Computed values

Compound	Space group	System	Functional	Result	measured
C11H8N4O7	P-1	-	r²SCAN + SOC	r2SCAN gap with the coupling 2.05 eV	-
tetragonal LaOF	P4/nmm	-	r2SCAN meta-GGA	energy of formation -4.16 eV per atom	LaOF (R-3m): formation enthalpy -1211 kJ/mol (powder, 298 K, oxide melt drop solution calorimetry)
Ni4Pt5Zn	P4/mmm	-	r2SCAN meta-GGA	reflectance (450 nm) 63 %; reflectance (550 nm) 64 %; reflectance (633 nm) 66 %; reflectance (650 nm) 68 %	-
tetragonal ordered Sc₀.₂₅Ga₀.₂₅Al₀.₅N	P-42m	(001) biaxial strain, ε = +1.5%	SCAN+rVV10	theoretical smallest direct gap 3.738 eV	-
orthorhombic CaFeGaO₄(001)	Cmcm	terminated by half a layer of CaO₂, with FeGaO₂, CaO₂, FeGaO₂, CaO₂, FeGaO₂, CaO₂ and FeGaO₂ beneath, from the bulk band edges	HSE06 hybrid DFT	surface electron affinity 1.16 eV	-
Ni9Pt2Cu	P4/mmm	-	r2SCAN meta-GGA	bulk modulus 216 GPa	-
monoclinic Nb₂PdSn	P2₁/m	-	r2SCAN meta-GGA	bulk modulus 143 GPa	-
orthorhombic Cu₂ZnS₆(100)	Pnnm	-	r²SCAN+rVV10	work function 5.31 eV	-